DFT results

[DFT-HSE06] CdLiNaO2 (space group C2/m), biaxially strained by +2.25% in the (001) plane: volume = 13.4 Å³/atom
[SevenNet-0 (machine-learned potential)] Ga5P3Sb2 (space group R3m), +0.8% uniaxial deformation along [11-20]: min. optical phonon freq. at Γ (imag. as negative) = 27.08 1/cm
[DFT-r2SCAN] PtPd8Fe2 (space group Immm): total DOS at the Fermi energy calculated with SOC = 0.56 per eV per atom
[vdW-DF2] PdSrH4 (space group Immm), +1.5% shear, axes [001] and [100] (remark: without LO-TO splitting): maximum zone-center phonon frequency (no LO-TO splitting) = 1831 1/cm
[DFT-r2SCAN] rocksalt silver(I) chloride (space group Fm-3m): volume = 21.3 Å³/atom [measured: volume = 21.33 Å³/atom (diffraction)]
[r²SCAN and r²SCAN+rVV10] ScNH3Cl3 (space group P-1): static εr = 5.7
[DFT-HSE06] LiSmMo2O8 (lithium samarium double molybdate) (space group P2/c) (remark: 4f levels left out): calculated energy band gap = 4.59 eV
[DFT-r2SCAN] Ru4CrTi5 (space group P4/mmm): ratio of absorption cross-section to particle volume for a small sphere suspended in water at wavelengths of 400 to 700 nm = 6.9 μm²/μm³, ratio of absorption cross-section to particle volume for a small sphere suspended in water at wavelengths of 700 to 1350 nm = 3.4 μm²/μm³
[DFT-r2SCAN] Pt2Pd7Ca2Sr (space group R-3m): Im ε_inter at ħω = 0.5 eV = 50, Im ε_inter at ħω = 0.75 eV = 47, Im ε_inter at ħω = 1 eV = 48, Im ε_inter at ħω = 1.25 eV = 36, Im ε_inter at ħω = 1.5 eV = 24, Im ε_inter at ħω = 2 eV = 20
[DFT-r2SCAN] BiLaO3 (space group R-3): elastic shear modulus = 25.0 GPa, elastic modulus (E) = 64.9 GPa, Poisson's ratio = 0.30, ρ_calc = 7.60 g/cc, bulk modulus = 45.9 GPa, AU = 2.3
[DFT-r2SCAN] In3Ni2Ti3 (space group P-62m): partial DOS of Ti 3d states at EF per eV and Ti atom = 1.03, partial DOS of Ni 3d states at EF per eV and Ni atom = 0.60, partial DOS of In 5s states at EF per eV and In atom = 0.022, partial DOS of In 5p states at EF per eV and In atom = 0.17
[DFT-r2SCAN] SnAgPd2 (space group Fm-3m): electronic DOS at the Fermi energy = 0.36 per eV per atom
[r²SCAN+rVV10] SnU3Rb3Se8 (space group R-3m): absolute local spin moment on U including SOC = 2.11 Bohr magnetons, net spin moment with SOC = 6.67 μB per formula unit
[r²SCAN + SOC] TiCoPt2 (space group I4/mmm): local orbital moment on Ti for spin quantisation along the c axis = -0.002 Bohr magnetons, local orbital moment on Co for spin quantisation along the c axis = 0.068 Bohr magnetons
[DFT-HSE06] BiPdDy (space group F-43m), Te on the Bi site (remark: further charges may be stable; 4f levels left out): (1+/0) donor level above the valence band = 0.24 eV, (1+/0) donor level below the conduction band = 0.00 eV
[r²SCAN + SOC] In2AgF7 (space group R-3m): spin-orbit-induced spin splitting in the valence band = 0.00 meV, k-linear spin-splitting coefficient of the valence band = 0.00 eV Å, conduction-band spin splitting = 0.00 meV, spin-splitting coefficient α for conduction electrons = 0.00 eV Å